Task: estimate the r2SCAN+rVV10 result for Ca$_{4}$SbBr$_{5}$ (Immm).
Answer: calculated electronic band gap 1.65 eV

Q: What does r2SCAN+rVV10 give for the mercury zinc chloride Hg$_{2}$ZnCl$_{4}$ (Pnma)?
A: The magnetic moment per atom is 0.00 μB/atom.

Q: What does r2SCAN+rVV10 give for RbK4Cl5 (I4/m, #87)?
A: The ρ$_{calc}$ is 1.99 g/cm3, the energy relative to competing phases is 44 meV atom⁻¹ and the E$_{coh}$ is 3.35 eV atom⁻¹.

Task: estimate the r2SCAN+rVV10 result for In$_{3}$AsSe$_{2}$S (R3m).
Answer: magnetic moment per atom 0.00 μB/atom

Task: estimate the EAM (force field) result for Fe2Co3 (I4/mmm).
Answer: cell volume per atom 11.3 Å3/atom

Q: What does hybrid DFT (HSE06) give for Cd$_{2}$Ga$_{5}$As$_{5}$I$_{4}$ (Imm2)?
A: The calculated smallest valence-to-conduction band separation at the same k-point is 0.74 eV.

Q: What does hybrid DFT (HSE06) give for the cesium niobium fluoride CsNbF$_{3}$ (Pm$\bar{3}$m)?
A: The calculated electronic band gap is 2.65 eV.

Q: What does DFT (r2SCAN) give for the Ti-Cu-Al compound TiCu$_{4}$Al (F$\bar{4}$3m)?
A: The largest atomic magnetic moment is 0.60 μB, the volume magnetization μ$_{0M}$ is 0.00 T, the absolute DOS spin polarization at E$_{F}$ is 0.0 % and the ferromagnetic stabilization energy relative to the lowest competing magnetic order is -5 meV per magnetic atom.

Task: estimate the hybrid DFT (HSE06) result for the barium thorium oxide Ba$_{3}$Th$_{2}$O$_{7}$ (I4/mmm).
Answer: formation energy -3.23 eV atom⁻¹

Q: What does DFT (r2SCAN) give for Ge$_{2}$Si (Imma) (+2.25% shear strain between [001] and [100])?
A: The hole eff. mass (directional harmonic avg.) is 0.134 m_e, the strain energy is 2.488 meV atom⁻¹ and the shear stress is 1.643 GPa.

Task: estimate the DFT (r2SCAN) result for the lithium magnesium antimonide Li$_{4}$MgSb$_{2}$ (R$\bar{3}$m).
Answer: magnetic moment per atom 0.00 μB/atom

Task: estimate the PET-OMAD-S (machine-learned potential) result for TaSiC$_{2}$ (P$\bar{4}$m2).
Answer: formation energy 0.14 eV atom⁻¹

Q: What does DFT (PBE) give for the zirconium titanium nitride ZrTiN$_{2}$ (P$\bar{6}$m2) (on the lattice of ZrMoN2)?
A: The density of states within about 0.2 eV of the Fermi energy is 0.404 states/eV per atom and the ⟨v$_{F}$⟩ is 3.919 10⁵ m/s.

Q: What does DFT (PBEsol) give for WMoCV (P3m1)?
A: The ρ$_{calc}$ is 11.14 g/cm3, the average nearest-neighbor distance ⟨d$_{NN}$⟩ is 2.316 Å, the cell length a is 2.804 Å, the lattice parameter c is 7.501 Å and the ⟨d⟩ from the V site to its 6 NNs is 2.804 Å.

Q: What does DFT (r2SCAN) give for Zn$_{2}$SnGeN$_{4}$ (Pc)?
A: The magnetic moment per atom is 0.00 μB/atom.

Q: What does hybrid DFT (HSE06) give for hafnium germanate (I4$_{1}$/amd)?
A: The calculated smallest valence-to-conduction band separation at the same k-point is 6.30 eV, the ρ$_{calc}$ is 7.52 g/cm3 and the energy relative to competing phases is 10 meV atom⁻¹.

Task: estimate the r2SCAN+U result for the lithium cobalt chromium oxide LiCoCr$_{4}$O$_{8}$ (F$\bar{4}$3m) (remark: the magnetic order is undecided).
Answer: largest atomic magnetic moment 2.49 μB, volume magnetization μ$_{0M}$ 0.16 T and ferromagnetic stabilization energy relative to the lowest competing magnetic order -22 meV per magnetic atom

Task: estimate the r2SCAN+U result for Rb2CrCl4 (I4/mmm).
Answer: ρ$_{calc}$ 2.97 g/cm3, energy relative to competing phases 13 meV atom⁻¹ and D(E$_{F}$) 0.10 per eV per atom
In the lab, Rb2CrCl4 (phase not stated) shows a density of 2.91 g/cm³.

Task: estimate the DFT (PBE) result for C15 ZrMn$_{2}$ (no spin).
Answer: shear modulus 29 GPa and Young's modulus E 82 GPa

Task: estimate the phonons alone in r2SCAN, at 300 K result for L12 titanium trialuminide.
Answer: r2SCAN electron mean free path at 300 K 9.3 nm

Task: estimate the DFT (PBEsol) result for the cobalt nickel germanide CoNi$_{3}$Ge$_{4}$ (R3) (on the lattice of CoNi3Si4).
Answer: average nearest-neighbor distance ⟨d$_{NN}$⟩ 2.328 Å and ⟨d⟩ from the Ge site to its 13 NNs 2.547 Å

Task: estimate the DFT (r2SCAN) result for TiNb$_{2}$CN$_{2}$ (P$\bar{3}$m1).
Answer: ρ$_{calc}$ 7.20 g/cm3, energy relative to competing phases 69 meV atom⁻¹, E$_{coh}$ 7.03 eV atom⁻¹ and D(E$_{F}$) 0.41 per eV per atom

Task: estimate the DFT (PBE) result for pyrite-type rhodium diselenide.
Answer: cell volume per atom 18.9 Å3/atom
Measurements on it find a volume of 17.84 Å³/atom (diffraction).

Q: What does DFT (r2SCAN) give for the Rb-Ca-Tl compound RbCa$_{2}$Tl (Fm$\bar{3}$m)?
A: The magnetic moment per atom is 0.00 μB/atom.